C8H6Se2 (P2_1/c), under 1 GPa pressure
functional: HSE06+D3
average volume per atom: 12 Å³/atom

SnNbF6 (C2/m)
functional: r²SCAN
F 2p PDOS per atom integrated over occupied states: 5.6
centre of gravity of the occupied F 2p states with respect to the top of the valence band: -6.68 eV

VRh (P2/m)
functional: r²SCAN
near-Fermi-level density of states (DOS, window half-width ≈ 0.2 eV): 0.698 states/eV per atom

LaAg2Si2 (I4/mmm)
functional: r²SCAN
temperature coefficient of resistance (TCR) at 300 K: 0.37 % per K
resistivity ρ at T = 77 K: 2.2 μΩ cm
8 nm wire resistivity at 300 K along the best of three axes: 35 μΩ cm
current-weighted average electron MFP ⟨ℓ⟩ at 300 K: 15 nm
Drude relaxation time at 300 K: 18 fs
electronic thermal conductivity from the Wiedemann–Franz law at 300 K: 50 W/(m K)

α-Al2O3 (R-3c), N on O's site next to N on O's site
functional: HSE
remark: shallow levels aren't counted
min. stable charge state: -2 e

RbLiSnCl4 (P2_1/m)
functional: HSE
theoretical direct gap Eg^dir: 4.42 eV
bandgap calculated with spin–orbit coupling (SOC): 4.36 eV
theoretical SOC-corrected minimum direct gap: 4.36 eV

LiLa2Ge4Si2 (Cmmm)
functional: r²SCAN
average volume per atom: 21 Å³/atom
measured: volume 21.21 Å³/atom (293 K, diffraction)

RuPd3 (Pm-3m)
functional: GGA-PBEsol
ΔEf: 0.2 eV atom⁻¹

AgAu4Zn4 (I4/m)
functional: r²SCAN
ρλ product along the least favorable axis: 10.9 ×10⁻¹⁶ Ω m²

Ca3La2 (R-3m), (11-20) surface, 3.7 Å slab
functional: HSE
remark: doubtful: it includes the strain energy of another functional's geometry
E_surf: 0.7 J/m^2

P21/m Y2S3(10-1) on P-3m1 CaMg2Sb2(0001)
functional: r²SCAN+rVV10
work of separation: 0.697 J/m^2
minimum distance across the interface d_min: 2.40 angstrom
interface dipole: 0.257 eV

Hf2ZrSn (Cmcm)
functional: r²SCAN
real part of the relative permittivity at 633 nm: 2.3
imaginary part of the dielectric function at 633 nm: 21

IrVO4 (P21/c)
functional: HSE
theoretical direct gap Eg^dir: 1.30 eV
density: 8.38 g/cm^3
energy relative to competing phases: 21 meV atom⁻¹

pyrite-type SiN2, biaxially strained by +2.4% in the (001) plane
functional: GFN1-xTB (tight binding)
theoretical smallest valence-to-conduction band gap at the same k-point: 6.798 eV

La2VWN4 (P4/mmm), 1 + 1 superlattice
functional: GGA-PBEsol
average volume per atom: 14 Å³/atom

BaLa3Mn4O10 (Cc)
functional: r²SCAN+U
electric field gradient (EFG) Vzz at barium nuclei: -7.61 ×10²¹ V/m²
EFG asymmetry (Ba): 0.97
magnitude of the Ba quadrupole coupling constant: 43.4 MHz
highest ν_NQR(Ba): 24.9 MHz

CsLuS2 (R-3m)
functional: r²SCAN+rVV10
centre of gravity of the occupied S 3p states with respect to the top of the valence band: -1.62 eV

Mn13Cr3O32 (C2/m)
functional: r²SCAN+U
VB effective density of states at 300 K: 2.1e+20 cm⁻³
VB1–VB2 splitting in the spin channel of the VBM: 0.03 eV
depth of the opposite-spin valence-band top below the VBM: 0.76 eV

Ba2Ni3O8 (C2/m)
functional: r²SCAN+U + spin-orbit coupling
remark: The undoped crystal's own electrons and holes change the coefficient by 10 μV/K or more up to 10¹⁸ per cm³ at 600 K and up to 10¹⁹ at 900 K, and the second set's often at heavier doping and lower temperature too. Those values hang on the gap, and on giving electrons and holes the same relaxation time. HSE06 gives these bands a gap of 2.23 eV
intrinsic conductivity normalised by the relaxation time τ at 600 K: 0.0013 ×10¹⁸ per Ω m s
intrinsic conductivity normalised by the relaxation time τ at 900 K: 0.040 ×10¹⁸ per Ω m s

Sr2ZnRuO6 (P2_1/c)
functional: r²SCAN
magnitude of the Zn quadrupole coupling constant: 0.949 MHz
highest ν_NQR(Zn): 0.281 MHz
electric field gradient (EFG) Vzz at ruthenium nuclei: -1.15 ×10²¹ V/m²
EFG asymmetry (Ru): 0.21
magnitude of the Ru quadrupole coupling constant: 12.8 MHz
highest ν_NQR(Ru): 3.82 MHz

Ga2CrTeO8 (Cmmm)
functional: r²SCAN
average volume per atom: 10 Å³/atom

AuCu5In2 (I4/mmm)
functional: MACE-MPA-0 (machine-learned potential)
elastic constant C44: 53.73 GPa
Poisson's ratio (Voigt–Reuss–Hill average): 0.351
polycrystalline longitudinal sound velocity: 3.969 km s⁻¹
transverse sound velocity vt of the polycrystalline aggregate: 1.902 km s⁻¹
Debye characteristic temperature from elastic data: 257.0 K

MgZnO2 (P63mc), at 9 GPa
functional: GGA-PBEsol
frequency of the lowest Γ-point optical mode (negative values denote imaginary frequencies): 68.63 cm-1
lattice thermal conductivity at 300 K, averaged over x, y and z: 34.69 W/(m K)
lattice thermal conductivity perpendicular to the c axis at 300 K: 40.25 W/(m K)
lattice thermal conductivity κL along c at 300 K: 23.57 W/(m K)
lattice thermal conductivity (κxx + κyy + κzz)/3 at 300 K with one isotope per element: 37.95 W/(m K)

Ni3Pd3Pt2 (Immm)
functional: r²SCAN + spin-orbit coupling
magneto-crystalline anisotropy energy density K_MCA: 0.18 MJ/m³
magnetic anisotropy energy (MAE): 0.041 meV per magnetic atom
spin magnetisation: 0.48 T

SmCuGa3 (I4mm)
functional: r²SCAN
bulk modulus: 94 GPa

MnGa (I4_1/amd)
functional: r²SCAN
volume-normalized absorption cross section of a small nanosphere in water (400–700 nm): 17 μm²/μm³
volume-normalized absorption cross section of a small nanosphere in water (700–1350 nm): 5.4 μm²/μm³

CsCl-type NdTl
functional: r²SCAN
shortest Nd–Tl distance: 3.37 angstrom

K3ErY2O6 (C2/m)
functional: HSE
remark: 4f levels left out
theoretical direct gap Eg^dir: 5.74 eV

MgSiS3 (P2_1/m)
functional: r²SCAN+rVV10
high-frequency edge of the phonon DOS: 657 cm-1
zone-center wavenumber νLO of the highest longitudinal mode: 657 cm-1
average phonon frequency: 273 cm-1
Debye characteristic temperature from the first moment of the phonon spectrum: 525 K
largest phonon band gap: 24 cm-1
zero-point energy: 50.9 meV atom⁻¹

Ca4RhPd2 (R-3m)
functional: r²SCAN
ΔEf: -0.5 eV atom⁻¹

Lu5GaS9 (P-1), Er at the Lu position (Er_Lu), 2i, frac. coords. 0.25 0.49 0.01, growth conditions minimizing the defect's E_form
functional: r²SCAN with HSE06 band edges
energy of formation for net charge +1 with the electron chemical potential at the VBM: -0.08 eV
energy of formation for net charge 0 with the electron chemical potential at the VBM: 0.03 eV
energy of formation for net charge -1 with the electron chemical potential at the VBM: 3.15 eV
energy of formation for net charge -2 with the electron chemical potential at the VBM: 6.50 eV

magnesium orthogermanate (Mg2GeO4) (P-3m1)
functional: GGA-PBEsol
bulk modulus: 115 GPa
measured: Mg2GeO4 (phase not stated): bulk modulus 179 GPa